Calculated properties

With r2SCAN+D4 with independent particles and r2SCAN+D4's gap, where absorption reaches 1 per μm, we obtain for ScOBr (scandium oxybromide) in #59 (gap: own, wavelength: 589, thickness: 500) (remark: by direct transitions alone, 0.36 eV above the indirect gap) an E(α = 1 μm⁻¹) of 4.11 eV.
With r2SCAN+rVV10, we obtain for IrSCl in Pmmn a volume of 19.8 A^3/atom.
Calculations on CsAgCl₂ in #66 with r²SCAN yield a volume of 32.4 A^3/atom. When CsAgCl2 (Cmcm) is measured, the volume is 29.84 Å³/atom (diffraction).
Calculations on HfTaNb2C4 in P4/mmm with r²SCAN yield a lowest ω_opt(Γ) (< 0 if imaginary) of 149.3 cm^-1.
With PET-MAD-S 1.6 (machine-learned potential), we obtain for B2 osmium monosilicide a volume of 12.6 A^3/atom. Experiment gives OsSi (P213) a volume of 13.22 Å³/atom (diffraction).
Calculations on MnTlAs in #129 with r²SCAN yield a crystal density of 7.52 g/cm3, a cohesive energy (E_coh) of 3.04 eV/atom and a DOS(EF) of 0.087 per eV per atom.
Calculations on hcp hafnium (at 4 GPa) with GGA-PBEsol yield a lowest ω_opt(Γ) (< 0 if imaginary) of 77.12 cm^-1, a 300 K lattice-scattering resistivity in the basal plane of 30.03 micro-ohm cm, a ρph(300 K) along c of 26.26 micro-ohm cm, a λep of 0.411 and an electron mean free path at 300 K of 5.189 nm. In the lab, Hf (P63/mmc) at ambient pressure shows an electron–phonon coupling constant of 0.34 (by McMillan's formula, from Tc and Debye temperature, mu* = 0.13). In the lab, Hf (hexagonal, P63/mmc) at ambient pressure shows a resistivity of 32 μΩ cm (single crystal, in the basal plane, 273 K) and a resistivity of 32.7 μΩ cm (single crystal, along c, 273 K).
With GGA-PBE, we obtain for wurtzite zinc oxide (-2.25% biaxial strain in the (0001) plane, other dimensions held) a calculated energy band gap of 0.84 eV. In experiments on unstrained ZnO (wurtzite, P63mc), the band gap is 3.35 eV (300 K, direct).